DFT results

According to r²SCAN+rVV10, NbNi2Te2Se in P21/m has a main component V$_{zz}$ of the EFG tensor at Nb of -3.58 ×10²¹ V/m², a niobium electric field gradient (EFG) asymmetry parameter of 0.01, a Nb quadrupolar coupling constant C$_{Q}$ (absolute value) of 27.7 MHz, a highest ν$_{NQR}$(Nb) of 4.61 MHz, a main component V$_{zz}$ of the EFG tensor at Se of -11.1 ×10²¹ V/m² and a selenium electric field gradient (EFG) asymmetry parameter of 0.66. According to r2SCAN meta-GGA, RuTa$_{4}$ in I4/m has a nearest-neighbour bond length d(Ta–Ru) of 2.77 Å. At the r2SCAN meta-GGA level, the (100) face of Ta$_{2}$YN$_{4}$ in Cmcm (outermost layer Ta2YN4, subsurface Ta2YN4) shows a surface energy σ of 2.22 J/m^2. According to r²SCAN+rVV10, Cr$_{3}$TeI$_{7}$ in P3m1 has a barrier height for layer gliding of 1.65 meV/Å² and an interlayer sliding barrier (at the harder gap if there are two) of 1.65 meV/Å². According to r²SCAN+rVV10 with HSE06 band edges, the 1L WSSe (Se side down)/bismuth(01$\bar{1}$2) interface (remark: this method failed a lab check: a barrier's change between two contacts, against spectra) has a Schottky barrier Φ$_{n}$ of 0.92 eV and a Schottky barrier Φ$_{p}$ of 1.01 eV. At the HSE06 hybrid DFT level, Fe on Mg's site in Mg2HgCdS4 in I-42m shows a (1+/0) thermodynamic transition level above the valence band edge of 0.97 eV and a (1+/0) thermodynamic transition level below the conduction band edge of 1.62 eV. At the r²SCAN+rVV10 shifted to the HSE06 gap level, ScLuS$_{2}$Br$_{2}$ in Pmm2 shows a refractive index n$_{a}$ at 589 nm of 2.33, a n$_{b}$(589 nm) of 2.40 and an index of refraction for c-polarized light (589 nm) of 2.20. Experiment gives SrC2 (I4/mmm) a volume of 19.09 Å³/atom (diffraction). According to HSE06 hybrid DFT, SrC$_{2}$ in C2/m has a mean atomic volume of 19.4 Å³/atom. According to GFN1-xTB (tight binding), AlIn$_{3}$As$_{3}$N in R3m has a mean atomic volume of 22.4 Å³/atom. At the rev-vdW-DF2 level, PoS$_{2}$ in P$\bar{3}$m1 shows a calculated minimum direct band gap of 0.56 eV. At the M08-HX level, RhRbCs$_{3}$O$_{4}$ in Cm (sheared by +1.8% between the [010] and [100] axes) shows a net spin moment of 0.33 μB per atom. According to r²SCAN+rVV10, the silver(111)/Pt$_{2}$Si$_{3}$(0001) interface has a W$_{sep}$ of 2.12 J/m^2, a shortest nearest-neighbour distance across the interface of 2.61 Å and a contact potential difference Φ(Ag) − Φ(Pt$_{2}$Si$_{3}$) of 0.00790 eV. According to r2SCAN meta-GGA, CrMgCa$_{2}$N$_{4}$ in Pmn2$_{1}$ has a m$_{e}$* along a of 2.2 mₑ, an electron effective mass along c of 4.9 mₑ and an electron effective mass along b of 6.7 mₑ. At the r²SCAN+rVV10 level, C$_{15}$H$_{17}$N$_{3}$O$_{4}$S in P2$_{1}$ shows a mean atomic volume of 9.2 Å³/atom. At the r²SCAN+rVV10 level, CuSrSb in P$\bar{6}$m2 shows a ΔH$_{f}$ of -0.79 eV atom⁻¹. According to r²SCAN+rVV10, BiSr$_{8}$Sb$_{5}$ in I$\bar{4}$ has an ω$_{p}$ of 1.72 eV, a v$_{F}$,rms of 2.14 ×10⁵ m/s and a ρλ of 40.6 ×10⁻¹⁶ Ω m². At the SCAN+rVV10 level, the neutral N self-interstitial in CdCsN$_{3}$O$_{6}$ in R3 (simulation box of 33 atoms) shows a net μ$_{spin}$ per cell of 1 μ_B and a highest spin magnetic moment among all atomic sites of 0.265 μ_B. According to r2SCAN meta-GGA, In$_{2}$CuAsS$_{2}$ in I$\bar{4}$m2 has an ε$_{1}$ at 633 nm of 8.6 and an ε$_{2}$ at 633 nm of 2.9. According to r2SCAN meta-GGA, amorphous Al0.6Mg0.4O1.11N0.12 on GaN (remark: a learned potential made the glass) has an insulator density of 2.838 g/cm3 and an ε$_{∞}$ of the gate dielectric of 2.819. According to r2SCAN meta-GGA, 237Np Mössbauer spectroscopy of NpRb$_{5}$O$_{6}$ in C2/m has a chemical isomer shift of neptunium with respect to NpAl$_{2}$ of -80 mm/s, a Np quadrupole coupling constant of -11.68 mm/s, a main component V$_{zz}$ of the EFG tensor at Np of -5.97 ×10²¹ V/m² and a neptunium electric field gradient (EFG) asymmetry parameter of 0.29. Experimentally, TeSeO4 (Cc) has a density of 4.927 g/cm³ (X-ray diffraction). At the r2SCAN meta-GGA level, TeSeO$_{4}$ in Pmc2$_{1}$ shows a density ρ of 5.00 g/cm3, an energy relative to competing phases of 33 meV per atom and a cohesive energy of the solid of 3.56 eV atom⁻¹. According to r2SCAN meta-GGA, YTe in P6$_{3}$/mmc (remark: doubtful) has an electronic density of states near the Fermi level (within about 0.2 eV) of 0.433 states/eV per atom. At the r2SCAN meta-GGA level, the (100) face of Zn$_{4}$Zr$_{5}$ in I4/mmm shows a surface energy σ of 1.94 J/m^2. According to r²SCAN+rVV10, CH3EuO7S in P41 has a saturation magnetization of 0.51 T. According to r2SCAN meta-GGA, HfV4Mo in F-43m has a reflectance at a wavelength of 450 nm of 60 %, a reflectance at a wavelength of 550 nm of 65 %, a reflectance at a wavelength of 633 nm of 65 % and a reflectance at a wavelength of 650 nm of 64 %. At the r2SCAN meta-GGA level, Ni$_{15}$CoGe$_{4}$ in P4/mmm shows a ΔH$_{f}$ of -0.18 eV atom⁻¹. According to r2SCAN meta-GGA, HfZr3O in Pm-3m has a 5d-projected local density of states at the Fermi level per eV per hafnium atom of 0.91, a 4d-projected local density of states at the Fermi level per eV per zirconium atom of 0.62 and a 2p-projected local density of states at the Fermi level per eV per oxygen atom of 0.031. According to r²SCAN+rVV10, the (132) surface of HgBe2Te3 in Imm2 has a surface energy σ of 0.43 J/m^2. According to r2SCAN meta-GGA, Ca$_{2}$PN$_{3}$ in Cmce has a ΔE(VB1–VB2) of 0.03 eV. According to r²SCAN, against HSE06's band edges, interstitial H in BaTiO3 in Amm2 has a donor energy level below the bottom of the conduction band of 0.25 eV, a deepest defect transition level, from the nearer of the VBM and CBM of 0.25 eV and a ΔE$_{form}$(H_i, q = +1) at the VBM of -1.39 eV. When unstrained SiO2 (tridymite, P63/mmc) is measured, the refractive index is 1.47 (high-temperature polymorph). When unstrained SiO2 (α-quartz, P3121) is measured, the exciton binding energy is 0.6 eV (single crystal, approximate, absorption edge minus first exciton peak). At the HSE06+BSE level, β-tridymite SiO$_{2}$ (sheared by +1.5% between the [11$\bar{2}$0] and [0001] axes) shows a lowest direct exciton binding energy of 1.379 eV and an index of refraction n at a wavelength of 589 nm accounting for electron-hole attraction of 1.496. At the r2SCAN meta-GGA level, Ir$_{5}$Mo$_{3}$ in Amm2 shows a ρλ product along the least favorable axis of 13.1 ×10⁻¹⁶ Ω m².